DFT results

formula	lab value	functional	θD [K]
YAG (Y3Al5O12)	Debye temperature 710 K (polycrystal, from elastic constants, ultrasonic pulse-echo speeds of sound)	PBE0	745